DFT results

DD-RSH-CAM with spin-orbit coupling gives TlBiSCl2 [Pnma] a calculated band gap of 2.45 eV.
r2SCAN, from the optical spectrum gives AlZr4N5 [P3m1, #156] a ħω_p (Drude) of 4.41 eV.
optB88-vdW gives a nanosheet of Zr2SnPtS8 [C2/m, #12] (2 layers thick) a cleavage energy of 0.39 J m⁻².
r2SCAN gives CaCu5 [P6/mmm, #191] a ΔHf of -0.11 eV per atom.
r2SCAN gives LaScS3 [Pnma] a ΔHf of -2.39 eV per atom.
HSE06 gives tetradymite-type Sb2SeTe2 (+1% (0001) biaxial strain) (remark: doubtful: the step to a band edge, which was taken from another method's bands, may not hold here) a calculated band gap of 0.00 eV. Experimentally, unstrained Sb2SeTe2 (R-3m) has a band gap of 0.34 eV (296 K, optical transmission).
GW (G0W0 from PBE) predicts that zinc-blende CdTe [F-43m] has a calculated band gap of 1.43 eV. In experiments on it, the band gap is 1.45 eV (bulk).
r2SCAN+rVV10 gives BaPb4S5 [I4/m, #87] an electron density-of-states effective mass of 1.05 m_0, a m*e along the lightest axis of 0.19 m_0, an electron effective mass in the heaviest direction of 0.52 m_0, an energy separation to the next conduction band at the CBM of 0.77 eV, a density of states effective mass of holes mdh of 2.15 m_0 and a minimum eigenvalue of the hole effective-mass tensor of 0.27 m_0.
r2SCAN predicts that tetragonal silver indium sulfide has an average electron effective mass of 0.15 m_0.
PBEsol predicts that TaNbC2 [P4/mmm] (remark: without LO-TO splitting) has a top zone-centre optical mode of 611 cm-1.
r2SCAN predicts that EuRhGa2 [Cmcm, #63] has a ρ_calc of 8.27 g cm⁻³, an energy relative to competing phases of 36 meV per atom, a cohesive energy per atom of 4.03 eV per atom and a Fermi-level density of states of 0.75 per eV per atom.
PBEsol gives GePdSi [P4/nmm] a ΔHf of 0.00 eV per atom.
LDA predicts that SiGe5N8 [Pm] (+0.5% biaxial strain in the (001) plane) has an average electron effective mass of 0.30 m_0.
PBEsol predicts that PdHg2 [Fm-3m, #225] (wavelength: 633, thickness: 10) has a plasma energy (minimum over polarisation directions) of 6.87 eV, a reflectivity at 633 nm of 73 %, a plasmonic FOM (−Re ε/Im ε) at 633 nm of 1.36, a L* colour parameter of 84, a CIE a* of 3 and a b* (yellowness/blueness) of 9.
PW91 predicts that CsCl-type RuSi [Pm-3m] (remark: doubtful) has a density of electronic states g(E) within roughly 0.2 eV on either side of the Fermi level of 0.141 states/eV per atom.
HSE06 predicts that SmN [Fm-3m] (remark: 4f levels left out) has a calculated minimum direct band gap of 0.84 eV. When SmN (Fm-3m) is measured, the smallest direct gap is 1.27 eV (film, 295 K, reflection and transmission).
rev-vdW-DF2 predicts that AlBN2 [Cm, #8] (-1% (001) biaxial strain) has a B0 of 230 GPa.
PBEsol+DMFT at 600 K with a fixed double counting, paramagnetic predicts that Li3Mn2NiP3 [P4/nmm, #129] (double counting: fixed, kelvin: 600) has an Eg (DMFT, paramagnetic) of 0.0 eV, a largest long-lived local moment along one axis in paramagnetic DMFT of 3.6 μB and a largest instantaneous local magnetic moment along one axis from DMFT of 3.72 μB.
phonons alone in r2SCAN, at 300 K predicts that NaCaCu2Sb2 [P-3m1, #164] has a mean free path of conduction electrons at 300 K with the r2SCAN meta-GGA of 20.9 nm.
PET-MAD-S 1.6 (machine-learned potential) gives a Nb substitutional on Hf (Nb_Hf) in Ti2HfCN2 [P3m1, #156] (site fraction 1/4) an energy of substitution of 1.09 eV.
HSE06+D3(BJ) gives a neutral Se-on-S antisite (site 2 of 5) in Hf3ZrS5Se3 [Cm] (24-atom cell) a calculated max. energy gap near EF of 1.035 eV and a calculated electronic gap between occupied and empty levels of 1.035 eV.
r2SCAN gives Ag3Pt2(CN)7 [P1] (no spin) a ΔHf of 0.33 eV per atom.
r2SCAN+rVV10 gives Ba2Ta2O7 [Cmcm, #63] a static εr of 69.8.
PBEsol predicts that BeZnS2 [P3m1, #156] (+2% axial strain in the [0001] direction) has an average electron effective mass of 0.49 m_0.
r2SCAN+U with independent particles and HSE06's gap, at long wavelengths predicts that iron(II) oxide [C2/m, #12] (gap: HSE06, wavelength: 589, thickness: 500) has a static refractive index in the independent-particle approximation of 1.79 and a long-wavelength birefringence in the independent-particle approximation of 0.102. When FeO (cubic, Fm-3m) is measured, the refractive index is 2.32 (at 589 nm, 298 K).
r2SCAN+rVV10 gives CsAgZrSe3 [Cmcm, #63] a net magnetization of 0.00 μB/atom.
HSE06 predicts that the (100) face of matlockite PbFCl (film 6.1 angstroms in thickness) has a calculated band gap of 4.36 eV. In the lab, bulk PbFCl (P4/nmm) shows a band gap of 5.2 eV (single crystal, reflection spectroscopy).
VASP (PBEsol with hybrid band edges) predicts that CuI grown at 100 °C (anion share 0.75) with Li at a doping level of 10^17.9 cm⁻³ has a common logarithm of the number of holes per cubic centimeter of 18.15, an acceptor depth of 0.150 eV and a base-10 logarithm of the compensating charge per cubic centimeter of 14.51.
r2SCAN+rVV10 gives Be2As2O7 [P1, #1] an elastic shear modulus of 42.4 GPa and a Young's modulus E of 101 GPa.
PBE gives cadmium orthosilicate [I-42d, #122] a ΔHf of -1.81 eV per atom.
PBEsol predicts that AgZn2 [I4/mcm, #140] has a calculated band gap of 0.00 eV.
r2SCAN predicts that Ba2SrV2O8 [R-3m, #166] has a V/N of 15.2 Å3/atom.